Experimental results

compound & method & value [cal/mol] \\
\hline
CsCl (Fm-3m): Measured heat of the polymorphic transition of CsCl, absorbed on going from the CsCl-type to the rocksalt structure at the transition temperature (positive: rocksalt lies higher); uncertainty 28 cal/mol & experiment & 690 \\